Calculations on YMg11Ag in C2/m with r²SCAN yield an absorption of a small sphere in water (400 to 700 nm) of 10 μm²/μm³ and an absorption of a small sphere in water (700 to 1350 nm) of 3.3 μm²/μm³. Calculations on CmSBr in Pmmn with r²SCAN+rVV10 yield a shear modulus of 14 GPa and a Young's modulus of 35 GPa. With r²SCAN, we obtain for cubic CuReSc2 in Fm-3m a density of 8.38 g/cm³, a cohesive energy of 4.98 eV/atom and a states at Fermi level of 0.441 per eV per atom. Calculations on monoclinic BaSrC2O6 in C2/c with r²SCAN yield a highest phonon frequency of 1548 cm-1, a highest longitudinal phonon frequency at gamma of 1548 cm-1, a mean phonon frequency of 512 cm-1, a Debye temperature of the mean phonon frequency of 982 K, a widest phonon gap of 391 cm-1 and a zero point energy of 95.2 meV/atom. Calculations on C13H8F2O in C2/c with r²SCAN yield a r2SCAN gap without the coupling of 3.14 eV. Calculations on rhombohedral Co12GdB6 in R-3m with r²SCAN yield a magnetisation of 0.16 T and a spin polarisation at Fermi level of -30 %. Experiment gives it a saturation moment per atom of 0.0716 μB (4 K, at 2 T). With vdW-DF3-opt1, we obtain for tetragonal InBi (indium monobismuthide) in P4/nmm a lowest optical phonon at the zone centre (negative if imaginary) of 39.39 cm⁻¹. Calculations on tetragonal TlCsI2 in P4/mmm with r²SCAN shifted to the HSE06 gap + SOC yield a refractive index at long wavelengths of 2.17, an electronic permittivity of 4.72, a refractive index at 589 nm of 2.30, a birefringence at long wavelengths of 0.015, a birefringence at 589 nm of 0.021 and a Abbe number of 12. With r²SCAN, we obtain for monoclinic Rh8CoFe2 in C2/m an electrons per atom (filled shells, Fe 3d) of 6.4, a band centre from the Fermi level (filled shells, Fe 3d) of -3.60 eV, an electrons per atom (filled shells, Co 3d) of 7.6, a band centre from the Fermi level (filled shells, Co 3d) of -2.84 eV, an electrons per atom (filled shells, Rh 4d) of 8.2 and a band centre from the Fermi level (filled shells, Rh 4d) of -2.99 eV. Calculations on NaGeSbO5 in C2/c with r²SCAN yield a highest polar longitudinal frequency of 890 cm-1. With HSE06 + SOC, we obtain for Sr3Si2P4 in C2/c a undoped conductivity over relaxation time (best conducting, 900 K) of 0.00090 ×10¹⁸ per Ω m s, a undoped conductivity over relaxation time (second, 900 K) of 0.00076 ×10¹⁸ per Ω m s and a undoped conductivity over relaxation time (third, 900 K) of 0.00024 ×10¹⁸ per Ω m s. Calculations on rhombohedral MnNa3Cs3Cl8 in R-3m with r²SCAN+U+rVV10 yield a site moments (Mn) of 4.54 μB. Calculations on orthorhombic IrRhV2 in Cmmm with r²SCAN (remark: The state that began with all its spins parallel has lost its moments, and lies 8.2 meV per spin above this order in r2SCAN, which is far less than parallel spins do in the model. So its spins don't follow the model, and none of these values can be relied on) yield a mean field temperature of 146 K and a magnon bandwidth of 233 meV. Calculations on a vacant lanthanum site in cubic Cu3La3Sb4 in I-43d with r²SCAN with HSE06 band edges yield a unpaired electrons (charge 0) of 1, a unpaired electrons (charge -1) of 0.00, a unpaired electrons (charge -2) of 1 and a unpaired electrons (charge -3) of 0.00. With r²SCAN, we obtain for orthorhombic AlMg2La in Cmcm a mean Bader charge (La) of 1.08 e and a mean Bader charge (Al) of -2.80 e. Calculations on neutral rhodium on the titanium site in tetragonal InCoRhTi in I-4m2 (simulation box of 32 atoms) with PBEsol+DMFT yield a largest lasting moment of a d shell in the paramagnet of 0.889 μB and a largest instantaneous moment of a d shell of 1.596 μB. With r²SCAN, we obtain for CsCl-type lead sulphide a shear modulus of 17.3 GPa, a Young's modulus of 47.6 GPa, a Poisson ratio of 0.37, a density of 8.26 g/cm³, a hydrostatic bulk modulus of 62.1 GPa and a universal anisotropy index of 7.2. Experiment gives PbS (Fm-3m) a shear modulus of 34.3 GPa (isotropic-solid value). Experiment gives PbS (cubic, Fm-3m) a Young's modulus of 84 GPa (polycrystal, 293 K) and a Poisson's ratio of 0.27 (polycrystal, 293 K). Experiment gives PbS (galena, Fm-3m) a density of 7.597 g/cm³ (at STP). Experiment gives PbS (rocksalt (B1), Fm-3m) a bulk modulus of 62.8 GPa. Calculations on monoclinic BiBaKPoO6 in P21/m with r²SCAN yield a mean Bader charge (K) of 0.86 e, a mean Bader charge (Ba) of 1.61 e, a mean Bader charge (Bi) of 2.13 e, a mean Bader charge (Po) of 2.86 e and a mean Bader charge (O) of -1.24 e. With r²SCAN, we obtain for Sr2CdZnO2S2 in P3m1 (at 300 K) a cubic forces at classical thermal displacements percent of harmonic of 22, a four phonon percent of heat carrying phonons scattering of 9 and a tunnelling percent of conductivity of 2. Calculations on triclinic C11H12ClFN2O2 in P-1 with r²SCAN+rVV10 yield a bulk modulus of 14 GPa. With BEEF-vdW, we obtain for tetragonal ZnRb2H4 in I4/mmm (remark: doubtful) a hole mass (harmonic mean over directions) of 0.621 m_e. With r²SCAN+rVV10, we obtain for trigonal TcNaRbBr6 in P-31c a Curie Weiss temperature of -16 K. Calculations on orthorhombic UPO4F2 in Pmmn with HSE06 yield a sizes of the largest moments within atomic spheres (U) of 0.84 μB. With evGW0, we obtain for tetragonal Pb2RbBr5 in I4/mcm (based on the r²SCAN-rVV10 crystal structure) a computed least direct gap of 5.02 eV. When it is measured, the optical gap is 3.47 eV (polarized optical absorption edge).